Crystal & Symmetry & System & observed & Method & Result \\
\hline
chalcopyrite magnesium silicon phosphide & #122 & at 1.5 GPa & MgSiP2 (chalcopyrite, I-42d) at ambient pressure: band gap 2.34 eV (UV-vis-NIR transmittance) & PBEsol & computed band-gap energy 1.06 eV \\
Ta-Fe-Rh compound TaFeRh₂ & #123 & - & - & r²SCAN & worst-axis ρ0λ 14.5 ×10⁻¹⁶ Ω m²; degree of transport spin polarisation -43 % \\
Ti6PdAu & Pm-3 & - & - & r²SCAN & second-order elastic constant C11 247 GPa; second-order elastic constant C12 89.2 GPa; second-order elastic constant C44 54.3 GPa \\
nickel iridium germanide (Ni₃IrGe₄) & #6 & - & - & r²SCAN & bulk modulus B0 160 GPa \\